Simulation summary

Task: estimate the PET-OMat-S+D3(BJ) (machine-learned potential) result for a two-dimensional (2D) nanosheet of Sb$_{2}$SeTe$_{2}$ (2L, θ = 180°, Se atop Te).
Answer: binding energy per unit area between the two layers 0.208 J m⁻²

Task: estimate the r2SCAN+rVV10 result for AsCs$_{2}$PSi [P$\bar{1}$, triclinic].
Answer: formation enthalpy -0.63 eV/atom

Q: What does r²SCAN give for CaZnSi [P63/mmc]?
A: The volumetric mass density is 3.51 g/cm^3, the E$_{compound}$ − E$_{competing}$ phases is -54 meV per atom, the cohesive energy is 3.27 eV/atom and the DOS(E$_{F}$) is 0.14 per eV per atom.

Task: estimate the PBE result for ordered W$_{0.5}$Mo$_{0.5}$O$_{3}$ [Amm2, orthorhombic] (at 4.5 GPa).
Answer: static dielectric constant κ 343.0

Task: estimate the PBE result for AlB2-type ZrB2 [P6/mmm].
Answer: elastic tensor component C$_{33}$ 433.4 GPa, elastic tensor component C$_{44}$ 250.1 GPa, isotropic Poisson ratio (VRH) 0.133, aggregate compressional wave velocity V$_{P}$ 9.509 km s⁻¹, transverse acoustic velocity v$_{T}$ in polycrystalline form 6.188 km s⁻¹ and Debye temperature from elastic wave velocities 928.7 K
In experiments on ZrB2 (P6/mmm), the C33 is 436 GPa (single crystal, 300 K, rectangular parallelepiped resonance), the C44 is 248 GPa (hexagonal), the Poisson's ratio is 0.11 (polycrystal) and the Debye temperature is 585 K.

Task: estimate the HSE06 result for CuFeS$_{2}$ [P$\bar{4}$m2, tetragonal].
Answer: computed energy band gap 1.48 eV
When CuFeS2 (chalcopyrite, I-42d) is measured, the band gap is 0.53 eV (298 K).

Q: What does optB86b-vdW give for Bi$_{2}$O$_{3}$ [Cmc2$_{1}$, orthorhombic]?
A: The volumetric mass density is 8.38 g/cm^3.
Experimentally, Bi2O3 (α, P21/c) has a density of 9.2 g/cm³ (directly measured density).

Task: estimate the r2SCAN+U result for Fe$_{2}$NaO$_{6}$Tl [Pmn2$_{1}$, orthorhombic].
Answer: atomic volume 10.6 Å³/atom

Task: estimate the r2SCAN+rVV10 result for HfK$_{2}$Lu$_{2}$O$_{6}$ [C2/m, monoclinic].
Answer: volumetric mass density 6.65 g/cm^3, E$_{compound}$ − E$_{competing}$ phases 37 meV per atom and cohesive energy 6.44 eV/atom

Task: estimate the PBEsol result for TiWMoAl [F-43m].
Answer: formation enthalpy -0.12 eV/atom

Q: What does r²SCAN give for RuSe$_{2}$ [P2$_{1}$/m, monoclinic]?
A: The atomic volume is 21.5 Å³/atom.
Experimentally, RuSe2 (Pa-3) has a volume of 17.42 Å³/atom (diffraction).

Q: What does r²SCAN give for FLiO$_{3}$S [C2/m, monoclinic]?
A: The volumetric mass density is 2.26 g/cm^3, the E$_{compound}$ − E$_{competing}$ phases is -35 meV per atom and the cohesive energy is 4.25 eV/atom.

Task: estimate the r2SCAN, for the best-conducting or the mean polarisation result for HfZr2Sb3 [Cmcm].
Answer: energy of the first plasmon for the polarisation of highest conductivity or averaged over polarisations 17.31 eV

Q: What does PBEsol, at 300 K with vibrations give for ScZr [Fd$\bar{3}$m, cubic]?
A: The finite-temperature volume V at 300 K (DFT-PBEsol, vibrations included) is 22.72 Å³/atom.

Q: What does r2SCAN+rVV10 give for GeTe$_{3}$Tl$_{2}$ [Pnma, orthorhombic]?
A: The net spin moment is 0.00 μB per atom.

Task: estimate the r²SCAN result for a (10$\bar{1}$0)-oriented CaLaNi$_{4}$ surface [P6$_{3}$mc, hexagonal] (spin polarization neglected).
Answer: vacuum work function 2.71 eV